In the laboratory, ThB6 (CaB6 type, Pm-3m, Z = 1, 1901 K, high-temperature X-ray diffraction) shows a unit cell volume of 72 Å³. According to lab measurements, Ca2Ta2O6F (Fd-3m, 88 atoms per cell, diffraction) has a unit cell volume of 1130 Å³. According to lab measurements, LiYb2InGe2 (Pnma, 24 atoms per cell, 200 K, diffraction) has a unit cell volume of 528 Å³. In the laboratory, Na2CuP2O7 (C2/c, Z = 4, diffraction) shows a unit cell volume of 613 Å³. In the laboratory, Be2SiO4 (R-3, hexagonal axes, Z = 18) shows a unit cell volume of 1110 Å³. According to lab measurements, C10H8CdCl2N2 (Pban, 46 atoms per cell, 120 K, diffraction) has a unit cell volume of 538 Å³. In the laboratory, Mg2GeRh5B2 (P4/mbm, Z = 2) shows a unit cell volume of 252 Å³. According to lab measurements, ZnGeP2 (chalcopyrite, I-42d, Z = 4) has a unit cell volume of 320 Å³.